DFT results

Q: What does DFT (LDA) give for hcp technetium?
A: The V/N is 13.8 Å³/atom.
Measurements on Tc (P63/mmc) find a volume of 14.30 Å³/atom (diffraction).

Task: estimate the DFT (PBE) result for CaY3H5 (P4/nmm).
Answer: crystal density 3.50 g/cc, energy relative to competing phases 24 meV/atom, cohesion energy 3.44 eV atom⁻¹ and density of states at the Fermi level 0.43 per eV per atom

Task: estimate the an estimate of Eu²⁺'s light (r2SCAN+U ΔSCF and a learned potential's force constants) result for KCa(N3)3 (R-3m).
Answer: estimated ΔE_Stokes(Eu²⁺) 0.61 eV and estimated FWHM of the Eu²⁺ emission band at 300 K 323 meV

Q: What does DFT (r2SCAN) give for Rb2CdSiO4 (C2221)?
A: The E_form is -2.17 eV atom⁻¹.